Calculated properties

When hexagonal Sc3Mg3Pd2 (P-62m) is calculated with DFT-r2SCAN, the elastic shear modulus is 23.0 GPa, the tensile modulus is 62.6 GPa, the Poisson's ratio σ is 0.36, the density ρ is 4.24 g/cm^3, the bulk modulus B is 73.4 GPa and the Ranganathan–Ostoja-Starzewski anisotropy index is 0.05.
We ran DFT-r2SCAN on hexagonal Sr7Ge3 (P63mc) and found that its elastic shear modulus is 11.9 GPa, its tensile modulus is 30.5 GPa, its Poisson's ratio σ is 0.28, its density ρ is 3.60 g/cm^3, its bulk modulus B is 22.3 GPa and its Ranganathan–Ostoja-Starzewski anisotropy index is 0.54.
When trigonal Pr9In3N2 (P-3m1) is calculated with DFT-r2SCAN, the elastic shear modulus is 34 GPa and the tensile modulus is 85 GPa.
When Fe5SiB2 (I4/mcm) is calculated with DFT-r2SCAN, the elastic shear modulus is 127 GPa and the tensile modulus is 316 GPa.
When tetragonal LaNb2Ga2 (I4/mmm) is calculated with DFT-r2SCAN, the elastic shear modulus is 35.7 GPa, the tensile modulus is 96.2 GPa, the Poisson's ratio σ is 0.35, the density ρ is 7.31 g/cm^3, the bulk modulus B is 103 GPa and the Ranganathan–Ostoja-Starzewski anisotropy index is 3.9.
When cubic Li6O(PO4)Br (F-43m) is calculated with DFT-r2SCAN, the elastic shear modulus is 37.1 GPa, the tensile modulus is 93.3 GPa, the Poisson's ratio σ is 0.26, the density ρ is 2.73 g/cm^3, the bulk modulus B is 64.5 GPa and the Ranganathan–Ostoja-Starzewski anisotropy index is 0.02.
We ran r²SCAN+rVV10 on antiperovskite Yb3SnO (Pm-3m) and found that its elastic shear modulus is 55 GPa and its tensile modulus is 132 GPa.
We ran DFT-r2SCAN on cubic SrHg (Pm-3m) and found that its elastic shear modulus is 17.7 GPa, its tensile modulus is 44.9 GPa, its Poisson's ratio σ is 0.27, its density ρ is 7.66 g/cm^3, its bulk modulus B is 32.8 GPa and its Ranganathan–Ostoja-Starzewski anisotropy index is 0.11.
When orthorhombic LaCuMg2Se4 (Cmcm) is calculated with DFT-r2SCAN, the elastic shear modulus is 28.6 GPa, the tensile modulus is 75.2 GPa, the Poisson's ratio σ is 0.31, the density ρ is 5.32 g/cm^3, the bulk modulus B is 66.6 GPa and the Ranganathan–Ostoja-Starzewski anisotropy index is 0.39.
We ran DFT-r2SCAN on triclinic Ag2PbP2O7 (P-1) and found that its elastic shear modulus is 11 GPa and its tensile modulus is 31 GPa.
When rhombohedral Pb8Cd(BO3)6 (R-3) is calculated with DFT-r2SCAN, the elastic shear modulus is 12.0 GPa, the tensile modulus is 32.8 GPa, the Poisson's ratio σ is 0.37, the density ρ is 6.92 g/cm^3, the bulk modulus B is 39.9 GPa and the Ranganathan–Ostoja-Starzewski anisotropy index is 2.0. In experiments on it, the density is 7.159 g/cm³ (X-ray density).
When monoclinic TiPd2Au2 (C2/m) is calculated with DFT-r2SCAN, the elastic shear modulus is 58.1 GPa, the tensile modulus is 157 GPa, the Poisson's ratio σ is 0.35, the density ρ is 13.7 g/cm^3, the bulk modulus B is 176 GPa and the Ranganathan–Ostoja-Starzewski anisotropy index is 0.92.
We ran DFT-r2SCAN on orthorhombic Ti6Co5Rh (Immm) and found that its elastic shear modulus is 84.9 GPa, its tensile modulus is 218 GPa, its Poisson's ratio σ is 0.28, its density ρ is 6.96 g/cm^3, its bulk modulus B is 168 GPa and its Ranganathan–Ostoja-Starzewski anisotropy index is 0.01.
When rock-salt MgS is calculated with DFT-r2SCAN, the elastic shear modulus is 57.5 GPa, the tensile modulus is 139 GPa, the Poisson's ratio σ is 0.21, the density ρ is 2.66 g/cm^3, the bulk modulus B is 79.7 GPa and the Ranganathan–Ostoja-Starzewski anisotropy index is 0.01. Experiment gives MgS (Fm-3m) a density of 2.66 g/cm³ (NaCl type) and a bulk modulus of 78.9 GPa (powder, high-pressure equation of state).
When trigonal Cs2ZrF6 (P-3m1) is calculated with DFT-r2SCAN, the elastic shear modulus is 12.2 GPa, the tensile modulus is 31.5 GPa, the Poisson's ratio σ is 0.29, the density ρ is 4.43 g/cm^3, the bulk modulus B is 24.6 GPa and the Ranganathan–Ostoja-Starzewski anisotropy index is 0.32.
We ran r²SCAN+U on monoclinic BaMn(PO4)ClF (P21/c) and found that its elastic shear modulus is 41.7 GPa, its tensile modulus is 107 GPa, its Poisson's ratio σ is 0.28, its density ρ is 4.24 g/cm^3, its bulk modulus B is 78.0 GPa and its Ranganathan–Ostoja-Starzewski anisotropy index is 0.82.
We ran DFT-r2SCAN on monoclinic Cs4(HSeO4)2(H3AsO4)(SeO4) (P21) and found that its elastic shear modulus is 7.1 GPa, its tensile modulus is 18.9 GPa, its Poisson's ratio σ is 0.33, its density ρ is 3.73 g/cm^3, its bulk modulus B is 18.4 GPa and its Ranganathan–Ostoja-Starzewski anisotropy index is 0.74. In the lab, it shows a density of 3.78 g/cm³ (calculated from unit cell, X-ray).
When triclinic Pd13S2 (P-1) is calculated with DFT-r2SCAN, the elastic shear modulus is 22.7 GPa, the tensile modulus is 64.7 GPa, the Poisson's ratio σ is 0.43, the density ρ is 10.4 g/cm^3, the bulk modulus B is 147 GPa and the Ranganathan–Ostoja-Starzewski anisotropy index is 1.4.
We ran r²SCAN+U on 3R-CuCrO2 and found that its elastic shear modulus is 61.3 GPa, its tensile modulus is 164 GPa, its Poisson's ratio σ is 0.34, its density ρ is 5.62 g/cm^3, its bulk modulus B is 161 GPa and its Ranganathan–Ostoja-Starzewski anisotropy index is 2.0. Experimentally, it has a bulk modulus of 156.7 GPa (powder, high-pressure X-ray diffraction).
When tetragonal CsHf2Ti4GaSi9Te2 (P-4m2) is calculated with r²SCAN+rVV10, the elastic shear modulus is 75 GPa and the tensile modulus is 179 GPa.
We ran DFT-r2SCAN on AuCu3-type ScIn3 and found that its elastic shear modulus is 22.6 GPa, its tensile modulus is 60.8 GPa, its Poisson's ratio σ is 0.34, its density ρ is 7.14 g/cm^3, its bulk modulus B is 64.7 GPa and its Ranganathan–Ostoja-Starzewski anisotropy index is 0.08.
When rhombohedral Cs3(CO3)F (R-3c) is calculated with r²SCAN+rVV10, the elastic shear modulus is 10 GPa and the tensile modulus is 26 GPa.
We ran DFT-r2SCAN on tetragonal Mn2Pt9Al (P4/mmm) and found that its elastic shear modulus is 89.0 GPa, its tensile modulus is 237 GPa, its Poisson's ratio σ is 0.33, its density ρ is 17.6 g/cm^3, its bulk modulus B is 233 GPa and its Ranganathan–Ostoja-Starzewski anisotropy index is 0.31.
We ran DFT-r2SCAN on K3B6O10Cl (R3m) and found that its elastic shear modulus is 36.8 GPa, its tensile modulus is 90.9 GPa, its Poisson's ratio σ is 0.23, its density ρ is 2.42 g/cm^3, its bulk modulus B is 53.6 GPa and its Ranganathan–Ostoja-Starzewski anisotropy index is 1.7. In experiments on it, the density is 2.428 g/cm³ (calculated from X-ray cell, X-ray diffraction).